Calculated properties

When SnZnS₂ (C2) is calculated with TM, the m_e* is 0.48 mₑ.
We ran r2SCAN+rVV10 on Cd3Tl2Sb3 (C2/m) and found that its m_e* is 0.10 mₑ.
When SrAgPO₄ (Cmcm) is calculated with PBEsol, the m_e* is 0.42 mₑ.
We ran GLLB-SC on InGaP₂ (P3m1) (-0.75% biaxial strain in the (0001) plane) and found that its m_e* is 0.12 mₑ. Measurements on InGaP2 (alloy, F-43m) find an electron mass of 0.092 m_e (film, optically detected cyclotron resonance).
We ran r2SCAN+rVV10 on Sn₄TeSe₃ (Pm) and found that its m_e* is 0.26 mₑ.
When PbZn₃Te₂Se₂ (Cmm2) is calculated with r²SCAN, the m_e* is 0.29 mₑ.
When Mg₂ZrTiN₄ (P2/m) is calculated with r²SCAN, the m_e* is 0.49 mₑ.
When CaLaLiS₃ (C2/m) is calculated with PBEsol, the m_e* is 0.43 mₑ.
We ran r2SCAN+rVV10 on CsCe2CuS4 (Cmcm) and found that its m_e* is 1.20 mₑ.
When lithium orthotantalate (I4/mmm) is calculated with r²SCAN, the m_e* is 0.52 mₑ.
We ran r2SCAN+rVV10 on C₁₃H₁₄FeO₅ (P1̄) and found that its m_e* is 9.30 mₑ.
When LuAlH₆ (R3̄m) is calculated with r²SCAN, the m_e* is 0.29 mₑ.